Simulation summary

When PdNiAgIn2 (P3m1) is calculated with DFT-PBEsol, the volume is 17.7 Å^3/atom.
When C6H9ClN2O6P2 (P-1) is calculated with r²SCAN+rVV10, the volume is 10.0 Å^3/atom. When C6H9ClN2O6P2 (P-1) is measured, the volume is 10.31 Å³/atom (100 K, diffraction).
We ran DFT-r2SCAN on YMg9Pd2 (I4_1/amd, No. 141) and found that its volume is 21.1 Å^3/atom.
When AgHf8C4S8 (P-3m1, No. 164) is calculated with DFT-r2SCAN, the volume is 18.5 Å^3/atom.
We ran DFT-PBEsol on PbHg3S2Te2 (Amm2, No. 38) and found that its volume is 30.1 Å^3/atom.
We ran DFT-r2SCAN on Sr3Sn2 (P4/mbm, No. 127) and found that its volume is 37.3 Å^3/atom.
When GdCu2 (Imma, No. 74) is calculated with DFT-PBEsol, the volume is 17.4 Å^3/atom.
We ran GFN1-xTB (tight binding) on wurtzite InN (P6_3mc, No. 186) (uniaxial strain ε = +3% along [1-100]) and found that its volume is 17.6 Å^3/atom. In experiments on unstrained InN (P63mc), the volume is 15.39 Å³/atom (diffraction).
We ran SevenNet-0 (machine-learned potential) on CuFeS2 (I-4, No. 82) (uniaxial strain ε = +4.5% along [001]) and found that its volume is 18.1 Å^3/atom. In experiments on unstrained CuFeS2 (I-42d), the volume is 18.22 Å³/atom (diffraction).
When ThMn2Ni3 (Cmmm, No. 65) is calculated with DFT-r2SCAN, the volume is 15.2 Å^3/atom.
We ran DFT-r2SCAN on Y4GaSe3 (Cmmm, No. 65) and found that its volume is 24.6 Å^3/atom.
When BaMgH4 (Cmcm) is calculated with PET-OMAD-S (machine-learned potential), the volume is 13.0 Å^3/atom.